Simulation summary

DFT (r2SCAN) run on NaBiS2 (C2/c), (11-1) surface finished: surface energy per unit area = 0.28 J/m²
r2SCAN+rVV10 run on K2Te3 (potassium telluride) (Pnma, no. 62) finished: average volume per atom = 36.8 Å³ per atom; vs experiment: volume = 37.70 Å³/atom (diffraction)
r2SCAN+rVV10 run on Tb4Bi3 (I-43d) finished: average volume per atom = 29.2 Å³ per atom
r2SCAN+rVV10 with HSE06 band edges run on α-V2O5 (Pmmn, no. 59), cobalt substituting for vanadium, growth conditions most conducive to defect formation (remark: further charges may be stable) finished: energy of formation for net charge +4 with the electron chemical potential at the VBM = -2.54 eV, energy of formation for net charge +3 with the electron chemical potential at the VBM = -1.88 eV, energy of formation for net charge +2 with the electron chemical potential at the VBM = -0.53 eV, energy of formation for net charge +1 with the electron chemical potential at the VBM = 1.32 eV, energy of formation for net charge 0 with the electron chemical potential at the VBM = 2.78 eV, energy of formation for net charge -1 with the electron chemical potential at the VBM = 4.87 eV
r2SCAN + SOC run on CaPdBN (P4/nmm, no. 129), holes (remark: The undoped crystal's own electrons and holes change the coefficient by 10 μV/K or more up to 10²⁰ per cm³ at 300 K, up to 10²¹ at 600 K and up to 10²¹ at 900 K, and the second set's often at heavier doping and lower temperature too. Those values, of which some even have their sign reversed, hang on the overlap, and on giving electrons and holes the same relaxation time. r2SCAN can close a real gap. HSE06 gives these bands no gap) finished: Seebeck coefficient at 600 K and a carrier concentration of 1e+18 cm⁻³ = -8 μV K⁻¹, Seebeck coefficient at 600 K and a carrier concentration of 1e+19 cm⁻³ = -7 μV K⁻¹, Seebeck coefficient at 600 K and a carrier concentration of 1e+20 cm⁻³ = 3 μV K⁻¹, Seebeck coefficient at 600 K and a carrier concentration of 1e+21 cm⁻³ = 55 μV K⁻¹
r2SCAN+rVV10 run on Nb3I6F (Cmce, no. 64) finished: formation energy per atom = -0.94 eV/atom
hybrid DFT (HSE06) run on FeB2 (iron boride) (P6/mmm, no. 191), constrained to the AlB2 lattice finished: average DOS within approximately ±0.2 eV of the Fermi level = 0.195 states/eV per atom, spin polarization P close to the Fermi level = -55.91 %, highest spin moment of any atom = 3.383 μ_B
r2SCAN+D4 run on TiXe15N16H16O48F32 (Cm, no. 8) finished: calculated density = 3.18 g/cm³, ΔE vs. competing phases = 151 meV atom⁻¹, D(E_F) = 0.11 per eV per atom
DFT (r2SCAN) run on HoTiSi (P4/nmm) finished: ⟨ε_2^inter⟩ (800–2500 nm) = 20
r2SCAN+rVV10 run on C2/m CoGe(001) on P-43m Cu3TaSe4(100) finished: shortest film–substrate distance = 2.27 Å
RPBE run on Fe-Co compound Fe2Co (I4/mmm, no. 139), (1 1 0) surface plane, slab: large finished: E_ads(N) from RPBE = -0.63 eV
DFT (r2SCAN) run on α-Ta2C finished: average volume per atom = 13.8 Å³ per atom; vs experiment: volume = 13.77 Å³/atom (293 K, diffraction)
hybrid DFT (HSE06) run on NiFeSi2O6 (C2/c, no. 15) finished: calculated E_gap = 3.86 eV
DFT (r2SCAN) run on La2Pt4Ga3Si (lanthanum platinum gallium silicide) (P-4m2, no. 115), neutral lanthanum antisite on the gallium site (4-fold site), relative to the pure elements, supercell of 30 atoms finished: E_f = 1.67 eV
DFT (r2SCAN) run on La-Y-Mg compound La3Y2Mg (P4/mmm, no. 123) finished: net magnetization = 0.16 μB per atom
DFT (r2SCAN) run on Pd in contact with Ge(110) finished: specific interfacial energy = -2.99 J/m²
DFT (r2SCAN) run on Ni-Zn compound NiZn2 (P4/mmm, no. 123) finished: average volume per atom = 14.6 Å³ per atom
DFT (r2SCAN) run on Sr-Ni-Ga compound SrNiGa6 (P4/mmm, no. 123) finished: bulk modulus B_0 = 76 GPa
DFT (r2SCAN) run on Ca-La-Ga compound CaLaGa2 (P4/mmm, no. 123) finished: ⟨V_Bader⟩(Ca) = 14.7 Å³, ⟨V_Bader⟩(La) = 25.0 Å³, ⟨V_Bader⟩(Ga) = 31.3 Å³
r2SCAN+rVV10 run on CuZnGaSe3 (I-42d) finished: net magnetization = 0.00 μB per atom
DFT (r2SCAN) run on Sc4GeS3 (I4/mmm) finished: worst-axis ρ_0λ = 16.9 ×10⁻¹⁶ Ω m²
DFT (r2SCAN) run on Sc-Hf-Zr compound Sc8HfZr2 (C2/m, no. 12) finished: ⟨V_Bader⟩(Sc) = 19.6 Å³, ⟨V_Bader⟩(Hf) = 38.2 Å³, ⟨V_Bader⟩(Zr) = 36.4 Å³
r2SCAN+D3(BJ) run on InGa6As7 (indium gallium arsenide) (R3m, no. 160), neutral missing gallium atom (site 1 of 6), 42 atoms per supercell finished: cell spin magnetic moment = 0.910 μ_B, highest spin moment of any atom = 0.177 μ_B
MACE-MPA-0 (machine-learned potential) run on LaBr2I (P21/m) finished: formation energy per atom = -2.05 eV/atom